Simulation summary

Q: What does PET-OMAD-S (machine-learned potential) give for rock-salt NaCl (remark: without LO-TO splitting)?
A: The top zone-centre optical mode is 166 cm⁻¹.
As measured, NaCl (Fm-3m) has a highest zone-centre phonon of 164 cm⁻¹ (film, far-infrared transmission).

Task: estimate the DFT (r2SCAN) result for RbAs2F7 [C2].
Answer: formation enthalpy -2.5 eV atom⁻¹

Task: estimate the DFT (r2SCAN) result for Li2ThSb2 [P-3m1] (temperature: 600, carriers: holes, doping: 19).
Answer: ratio of POP to total scattering rate for holes in the pristine crystal at T = 600 K 93 %, AMSET electrical conductivity at 600 K for a hole concentration of 10¹⁹ cm⁻³ 45 S/cm, deformation potential constant for holes 2.2 eV and optical dielectric constant (AMSET input) 12.0

Task: estimate the DFT (r2SCAN) result for aluminum orthotantalate (AlTaO4) [C2/m].
Answer: fraction of the phonon thermal conductivity carried by interband tunneling at 300 K (r2SCAN BTE) 2 %, max/min LTC anisotropy at 300 K (DFT-r2SCAN + BTE) 1.53, worst-direction phonon thermal conductivity k_ph at 300 K (Boltzmann transport, r2SCAN) 14.98 W/m·K, mean relative phonon linewidth at 300 K (BTE, r2SCAN) 1.3 %, r2SCAN-BTE phonon thermal conductivity at 300 K, maximised over all directions 22.98 W/m·K and mean free path above which phonons carry half of the heat at 300 K (Boltzmann transport, r²SCAN) 100.9 nm